K$_2$Ni(H$_2$P$_2$O$_7$)$_2$·2H$_2$O (No. 2)
functional: r2SCAN+U
elastic constant (C11): 70.0 GPa
elastic constant (C12): 10.5 GPa
elastic constant (C13): 5.5 GPa
elastic constant (C22): 56.1 GPa
elastic constant (C23): 16.0 GPa
elastic constant (C33): 56.1 GPa

CdMg$_2$S$_3$ (No. 43)
functional: DFT-HSE06
theoretical band gap: 3.57 eV

AlGa$_4$Ag$_2$ (No. 166)
functional: DFT-r2SCAN
interband ε2 (3 eV): 10
interband ε2 (5 eV): 1.9

PuNaCs$_2$Cl$_6$ (No. 87)
functional: r2SCAN+U
band centre from the valence band top (filled shells, Cl 3p): -2.71 eV

C$_{19}$H$_7$BF$_{10}$O (No. 2)
functional: r2SCAN+rVV10
field gradient Vzz (B): 3.35 ×10²¹ V/m²
field gradient's asymmetry (B): 0.19
quadrupole coupling size (B): 3.29 MHz
highest NQR line (B): 1.65 MHz
field gradient Vzz (O): 13.7 ×10²¹ V/m²
field gradient's asymmetry (O): 0.24

Rb4MoS4 (P-43m), neutral fluorine at an interstitial site, 36-atom cell, μ_i = μ_i(pure element)
functional: DFT-r2SCAN
defect formation energy: -4.39 eV

Pt$_6$Co$_5$V (No. 71)
functional: DFT-r2SCAN
states at Fermi level with spin-orbit coupling: 0.48 per eV per atom
cohesive energy with spin-orbit coupling: 5.13 eV/atom

gamma-InSe (R3m), +3.38% shear strain between [1-100] and [11-20]
functional: rVV10
remark: doubtful: the gap is so narrow that the bands may be crossed or inverted
theoretical band gap: 0.03 eV
experimental value: unstrained InSe (R3m): band gap 1.26 eV (300 K, Photoluminescence)

orthorhombic tantalum(V) nitride, Zr atom occupying a Ta lattice site, direct coordinates 0 0.2 0.25, Wyckoff symbol 4c
functional: DD-RSH-CAM
transition level above valence band (+3/-1): 0.89 eV
transition level below conduction band (+3/-1): 1.46 eV

Ag$_2$CaF$_{12}$ (No. 115)
functional: r2SCAN+rVV10
volume: 15.0 Å³ per atom

NdRbTeSe (No. 160)
functional: r2SCAN+rVV10
electron density of states mass: 1.4 m_e
effective density of conduction states at 300 K: 4e+19 per cm³
distance to the next conduction band: 2.05 eV
hole mass: 0.64 m_e
hole density of states mass: 1.3 m_e
effective density of valence states at 300 K: 3.7e+19 per cm³

MnAu2(CN)8·8H2O (P-1)
functional: r2SCAN+rVV10
site moments (Mn): 4.21 μB